First-principles data

r2SCAN+rVV10 run on Na₃Cu₃P₂ in R3̄m finished: static relative permittivity = 19
r²SCAN run on NaBeBO₃ in P6₃/m finished: static relative permittivity = 5
r²SCAN run on BiCd₂O₂(AsO₄) in Cmc2₁ finished: static relative permittivity = 15
PBEsol run on HfTiZr2O8 in I-42m, +2.25% biaxial strain in the (001) plane, other dimensions held finished: static relative permittivity = 46
r²SCAN run on OsSbP in Pmn21 finished: static relative permittivity = 30
PBE run on Al₃P₂As in P3m1, -0.5% uniaxial strain along [0001] finished: static relative permittivity = 11
r²SCAN run on KScOsO6 in F-43m finished: static relative permittivity = 40
r2SCAN+rVV10 run on MoO₂Br₂ in Cc finished: static relative permittivity = 7
PBEsol run on Ge3Si3N8 in P-6, +1% uniaxial strain along [0001] finished: static relative permittivity = 9
PBEsol run on ilmenite CdTiO3 in R-3 finished: static relative permittivity = 22; vs experiment: static permittivity = 27 (powder, in the basal plane, infrared reflectance)
PBE run on Ba₂NF in P3̄m1 finished: static relative permittivity = 24
PBEsol run on Sc2Ti2O7 in C2/m finished: static relative permittivity = 16
r2SCAN+rVV10 run on K4OBr2 in I4/mmm finished: static relative permittivity = 8
r2SCAN+rVV10 run on MgNbC₂O₅ in C2/m finished: static relative permittivity = 30
r²SCAN run on ZnNi(CN)₄ in P4/nmm finished: static relative permittivity = 4
r²SCAN run on SrCaZr₂O₆ in Pmn2₁ finished: static relative permittivity = 35
r²SCAN run on CsLiHfTe3 in Cmcm finished: static relative permittivity = 49
r²SCAN run on Ca₃B₂N₄ in Cmce finished: static relative permittivity = 13
HSE06 run on Ta₂Pt₂GaAl in P4̄m2 finished: static relative permittivity = 23
PBEsol run on HgAlGaS₄ in I4̄ finished: static relative permittivity = 11
PBEsol run on α-LiGaO2 in R-3m finished: static relative permittivity = 16; vs experiment: LiGaO2 (Pna21): static permittivity = 8.5 (for longitudinal-wave transducer element)
PBEsol run on Y₂AsPO₈ in I4̄m2 finished: static relative permittivity = 10
PBE run on AlP in P6₃mc, at 10 GPa finished: static relative permittivity = 10; vs experiment: AlP (zincblende, F-43m) at ambient pressure: static permittivity = 9.8 (298 K)
HSE06 run on KCN in R3m finished: static relative permittivity = 10; vs experiment: KCN (Fm-3m): static permittivity = 6.15 (298 K, at 2 MHz)
r2SCAN+rVV10 run on CdBrF in P4/nmm finished: static relative permittivity = 17
r2SCAN+rVV10 run on cubic ZnTe finished: static relative permittivity = 10; vs experiment: static permittivity = 10.4 (cubic, 300 K)
PBEsol run on TiGe2O6 in C2, on the lattice of TiSi2O6 finished: static relative permittivity = 7
PBE run on rock-salt ZnO finished: static relative permittivity = 30; vs experiment: ZnO (P63mc): static permittivity = 8.8 (298 K)
r2SCAN+rVV10 run on Rb₂SiAs₂ in Ibam finished: static relative permittivity = 9
PBE run on rock-salt NaBr in Fm-3m finished: static relative permittivity = 7; vs experiment: static permittivity = 5.99 (at 2 MHz)
r²SCAN run on Rb₂CaHf₃O₈ in R3̄m finished: static relative permittivity = 15
PBEsol run on rock-salt BaSe in Fm-3m finished: static relative permittivity = 14; vs experiment: static permittivity = 10.7